First-principles data

FrRb2TaTe4 (I-42m) was studied in r²SCAN+rVV10, where its ΔH$_f$ equals -0.93 eV atom⁻¹.
NbV$_6$Mo$_5$ (Cmmm) was studied in r²SCAN, where its unscreened Drude plasma energy equals 6.71 eV, its lowest of the three principal unscreened plasma energies equals 6.17 eV, its energy of the lowest-lying plasmon equals 11.19 eV, its plasmonic quality factor −ε$_1$/ε$_2$ at 633 nm equals 0.02, its solar-weighted absorptance of an optically thick sample equals 33 % and its luminous transmittance T$_{lum}$ for a 10 nm thin film equals 14 %.
SrAsO3 (P1) was studied in r²SCAN, where its slope of E$_g$ versus pressure equals 1.2 meV/GPa, its calculated band gap volume deformation potential equals -0.07 eV, its calculated logarithmic volume derivative of the minimum direct bandgap equals -1.01 eV and its modulus of hydrostatic compression equals 53.1 GPa.
Li$_2$CdZrF$_8$ (I$\bar{4}$) was studied in r²SCAN, where its root-mean-square displacement of Li along one axis at 0 K equals 0.084 Å, its root-mean-square displacement of Cd along one axis at 0 K equals 0.038 Å, its root-mean-square displacement of Zr along one axis at 0 K equals 0.035 Å and its root-mean-square displacement of F along one axis at 0 K equals 0.063 Å.
Within r²SCAN, Na$_5$BiO$_5$ (C2/m) is found to have an electron effective mass m* of 0.42 m₀.
Within r²SCAN + spin-orbit coupling, hole carriers in ZnO (F$\bar{4}$3m) (remark: The undoped crystal's own electrons and holes change the coefficient by 10 μV/K or more up to 10¹⁸ per cm³ at 900 K, and the second set's often at heavier doping and lower temperature too. Those values hang on the gap, and on giving electrons and holes the same relaxation time. r2SCAN usually makes a gap too narrow. HSE06 gives these bands a gap of 2.39 eV) is found to have a Seebeck coefficient (1e+18 cm⁻³ doping, 600 K) of 762 μV/K, a Seebeck coefficient (1e+19 cm⁻³ doping, 600 K) of 564 μV/K, a Seebeck coefficient (1e+20 cm⁻³ doping, 600 K) of 367 μV/K and a Seebeck coefficient (1e+21 cm⁻³ doping, 600 K) of 180 μV/K.
Experiment gives ZnSnAs2 (I-42d) a band gap of 0.7 eV (polycrystal, thermal gap from Arrhenius slope of high-temperature conductivity). chalcopyrite ZnSnAs2 (I-42d) was studied in HSE06, corrected for spin-orbit coupling, where its calculated minimum direct band gap equals 0.56 eV.
Within DD-RSH-CAM, a Si antisite on the Mg site in akimotoite (MgSiO$_3$) is found to have a (+/2+) defect level above the top of the valence band of 6.76 eV, a (+/2+) defect level below the bottom of the conduction band of 3.45 eV, a (0/+) defect level above the top of the valence band of 6.88 eV, a (0/+) defect level below the bottom of the conduction band of 3.32 eV, a (-/0) defect level above the top of the valence band of 8.46 eV and a (-/0) defect level below the bottom of the conduction band of 1.75 eV.
O vacancy in Sr2CaO3 (P-3m1) (site 2d at 1/3 2/3 0.85) was studied in r²SCAN with HSE06 band edges (remark: further charges may be stable), where its photoluminescence linewidth at 300 K for recombination of a conduction-band electron with the defect in charge state +2 equals 0.54 eV.
Y$_4$ZnAl (P4/mmm) was studied in r²SCAN, where its ΔH$_f$ equals -0.27 eV atom⁻¹.
Within r²SCAN, Sc$_2$Ni$_4$AlSi$_3$ (P$\bar{4}$m2) is found to have an occupation n_3d per Sc atom of 1.9, an occupied Sc 3d band center relative to the Fermi level of -2.20 eV, an occupation n_3d per Ni atom of 8.9, an occupied Ni 3d band center relative to the Fermi level of -2.47 eV, an occupation n_3p per Al atom of 2.4 and an occupied Al 3p band center relative to the Fermi level of -4.06 eV.
Within r²SCAN, YRh$_2$In (Fm$\bar{3}$m) is found to have a B$_0$ of 142 GPa.